{"compound": "tetragonal La9Bi5O5", "space_group": "P4/n, No. 85", "method": "r²SCAN+rVV10", "elastic stiffness constant C11 [GPa]": 139, "elastic stiffness constant C12 [GPa]": 43.8, "elastic stiffness constant C13 [GPa]": 28.5, "elastic stiffness constant C33 [GPa]": 144, "elastic stiffness constant C44 [GPa]": 22.3, "elastic stiffness constant C66 [GPa]": 31.3}
{"compound": "orthorhombic Ni3Ir3Ga2", "space_group": "Pmmm, No. 47", "method": "DFT (r2SCAN)", "principal component of the electric field gradient at the gallium site [×10²¹ V/m²]": -3.26, "gallium electric field gradient (EFG) asymmetry parameter": 0.09, "Ga quadrupolar coupling constant CQ (absolute value) [MHz]": 13.5, "maximum gallium nuclear quadrupole resonance (NQR) frequency [MHz]": 6.74}
{"compound": "monoclinic C6H5ClN2O", "space_group": "P2_1/c, No. 14", "method": "r²SCAN+rVV10", "conduction-band effective mass along b [m₀]": 7.5, "electron effective mass me* at 5° to [10−1] [m₀]": 13, "electron effective mass me* at 20° to [101] [m₀]": 21}
{"compound": "orthorhombic MnFe4N5", "space_group": "Imm2, No. 44", "system": "u: 6.5, double counting: following, bands: r2scan, kelvin: 600", "method": "r²SCAN+DMFT at 600 K with U = 6.5 eV", "share of the density of states projected onto magnetic ions at the poorer gap edge in dynamical mean-field theory (0 if there is no gap or a wide band sets it) [%]": 0.00}
{"compound": "AgCu2Ga", "space_group": "P4/mmm", "method": "DFT (PBEsol)", "θD from the mean sound velocity [K]": 276.7}
{"compound": "YGa2 on CdTe(110)", "method": "r²SCAN with HSE06 band edges", "remark": "this method failed its lab check", "φBn [eV]": 0.12, "φBp [eV]": 1.12}
{"compound": "monoclinic HfO2", "system": "Al_Hf-Si_Hf complex", "method": "PBE0", "remark": "the host may rearrange around Al_Hf–Si_Hf(+1)", "transition level ε(+1/0) measured from the VBM [eV]": 0.97}
{"compound": "ZrO2", "space_group": "P42/nmc", "system": "Mo on Zr's site", "method": "DD-RSH-CAM", "transition level ε(+2/+1) measured from the VBM [eV]": 3.14, "transition level ε(+2/+1) measured down from the CBM [eV]": 3.52, "transition level ε(+1/0) measured from the VBM [eV]": 3.38, "transition level ε(+1/0) measured down from the CBM [eV]": 3.27, "transition level ε(0/-1) measured from the VBM [eV]": 5.38, "transition level ε(0/-1) measured down from the CBM [eV]": 1.28}
{"compound": "B20 RuGe", "system": "uniaxial ε_[001] = -3%, ε⊥ = 0", "experimental value": "unstrained RuGe (B20 cubic, P213): band gap = 0.15 eV (ceramic, electrical resistivity)", "method": "SOGGA", "remark": "doubtful: the gap is so narrow that the bands may be crossed or inverted", "calculated bandgap [eV]": 0.1}
{"compound": "orthorhombic Sn5Sb4Te", "space_group": "Immm, No. 71", "method": "r²SCAN+rVV10", "small-sphere absorption in water over the 400–700 nm range [μm²/μm³]": 6.9, "small-sphere absorption in water over the 700–1350 nm range [μm²/μm³]": 2.4}
{"compound": "tetragonal La2Y4Ge3O2", "space_group": "I4/mmm, No. 139", "method": "DFT (r2SCAN)", "cell volume per atom [Å3/atom]": 23}
{"compound": "Hf4PtN2", "space_group": "Cmcm", "method": "DFT (r2SCAN)", "principal component of the electric field gradient at the nitrogen site [×10²¹ V/m²]": 0.56, "nitrogen electric field gradient (EFG) asymmetry parameter": 0.68, "N quadrupolar coupling constant CQ (absolute value) [MHz]": 0.278, "maximum nitrogen nuclear quadrupole resonance (NQR) frequency [MHz]": 0.255}